Calculated properties

Formula; Space group; Case; experiment; Theory; Remark; Result
NbSi; Cmcm; -; -; DFT-r2SCAN; -; "mean Bader charge on niobium atoms 0.93 e; mean Bader charge on silicon atoms -0.93 e"
ThCr2Si2-type BaRh2As2; I4/mmm; -; -; DFT (LDA); -; electronic density of states near the Fermi level (within about 0.2 eV) 0.711 states/eV per atom
Ag1 Pd2 Pt1 Sc4; R3̄m; -; -; DFT-r2SCAN; -; "stiffness matrix element C11 174 GPa; stiffness matrix element C12 91.4 GPa; stiffness matrix element C13 89.3 GPa; stiffness matrix element C33 176 GPa; stiffness matrix element C44 36.7 GPa; stiffness matrix element C14 -2.5 GPa"
In6 La1 Zr1; P4/mmm; -; -; DFT-r2SCAN; -; "optical absorption per unit volume of a small spherical particle in water between 400 and 700 nm 14 μm²/μm³; optical absorption per unit volume of a small spherical particle in water between 700 and 1350 nm 4.6 μm²/μm³"
Sr2CeCrO6; P21/c; -; -; r2SCAN with spin–orbit coupling; -; total spin magnetisation (μ₀M_spin) 0.17 T
Sb2 Zn1 Zr6; P6̄2m; -; -; DFT-r2SCAN; -; enthalpy of formation -0.62 eV atom⁻¹
Ca1 Ge1 N1; P4/nmm; +1% [001] uniaxial strain; -; MACE-MPA-0 (machine-learned potential); -; "E_strained − E_unstrained 1.071 meV atom⁻¹; uniaxial stress (+ tensile, − compressive) 2.111 GPa"
Au3 Sc5; P6₃/mcm; -; -; DFT-r2SCAN; -; "bandwidth of hyperbolic dispersion 0.00 eV; mean imaginary part of the interband dielectric function from 800 to 2500 nm 39"
Bi1 Hf1 Ni1; Pmma; -; -; DFT-HSE06; -; calculated E_g 0.00 eV
TbIrGe; Pnma; -; -; DFT-r2SCAN; -; "CIE L* 71; color coordinate a* -2; b* coordinate in CIELAB colour space 0.00; chroma (C*_ab) 2"
Se3 Si1 Yb4; Cmmm; -; -; DFT-r2SCAN; -; mean atomic volume 24.8 A^3/atom
monoclinic zinc tungsten oxide; -; Cr(Zn); -; r2SCAN with HSE06 band edges; further charges may be stable; "number of unpaired electrons per defect of charge +4 0.00; number of unpaired electrons per defect of charge +3 1; number of unpaired electrons per defect of charge +2 2; number of unpaired electrons per defect of charge +1 3; number of unpaired electrons per defect of charge 0 4"
Xe; Fm-3m; at 4 GPa; -; r2SCAN+D3(BJ); -; mean atomic volume 42.1 A^3/atom
BaAgInP2; C2/m; -; -; r2SCAN+rVV10; -; "hydrostatic pressure coefficient of the energy gap 32.4 meV/GPa; calculated band gap volume deformation potential -1.63 eV; calculated volume deformation potential of the minimum direct band gap -2.25 eV; bulk modulus B 50.3 GPa"
Rh9 Ta2 W1; P4/mmm; -; -; DFT-r2SCAN; -; "stiffness matrix element C11 465 GPa; stiffness matrix element C12 210 GPa; stiffness matrix element C13 209 GPa; stiffness matrix element C33 462 GPa; stiffness matrix element C44 205 GPa; stiffness matrix element C66 207 GPa"
Fe1 Ge2 Mn1; P4/mmm; ordered P4/mmm structure with 33% unlike-atom pairs; -; DFT-r2SCAN; doubtful: it includes the strain energy of another functional's geometry; E_rel (reference: P4/mmm ordering, 67% unlike pairs) -7.851 meV atom⁻¹
wolframite-type MgWO4; P2/c; -; volume 11.00 Å³/atom (diffraction); BEEF-vdW; -; mean atomic volume 11.4 A^3/atom
C₁₀H₈BCl₂N₂; P1̄; -; -; r2SCAN+rVV10 shifted to the HSE06 gap; -; "calculated offset of the absorption onset above the band gap 0.07 eV; theoretical maximum power conversion efficiency of a 0.5 μm thick solar cell from direct absorption 2.9 %"
As3 S6 Y1(145̄0); R3̄; -; -; r2SCAN+rVV10; perhaps lowered by a distortion; γ_surf 0.16 J/m²
TiFeCoSn; F-43m; -; -; r2SCAN with spin–orbit coupling; -; "m_orb(Co) for M ∥ c 0.046 μB; orbital magnetic moment of cobalt with spins along the a axis 0.050 μB"
orthorhombic CaZrO₃(100) deposited on trigonal MgAl₂C₂(101̄1); -; -; -; r2SCAN+rVV10; -; "work of separation per unit area 2.06 J/m²; closest atomic contact across the interface 1.78 Å; dipole potential step across the interface -0.291 eV"
Cu2ZnGeTe2S2; C2; -; -; HSE06 with spin–orbit coupling; -; "thermoelectric power of the undoped crystal at 600 K -378 uV/K; thermoelectric power of the undoped crystal at 900 K -237 uV/K"
amorphous Al62Si38 oxynitride with 12% N; -; -; -; DFT-r2SCAN; a learned potential made the glass; ε_s 7.351
Ga1 Li1 Mg2; Fm3̄m; -; -; DFT-r2SCAN; -; "ε_1 at 633 nm 9.0; ε_2 at 633 nm 65"